Calculated properties

L21 Co$_2$TiAl was studied in B3LYP, where its spin moment of cobalt equals 1.42 μB. Experimentally, it has an ordered moment of 0.35 μB (for Co).
Within DFT (r2SCAN), orthorhombic hafnium zinc carbide Hf$_6$ZnC$_4$ (Cmcm, #63) is found to have a mean Bader atomic volume of hafnium of 13.2 Å³, a mean Bader atomic volume of zinc of 22.6 Å³ and a mean Bader atomic volume of carbon of 14.3 Å³.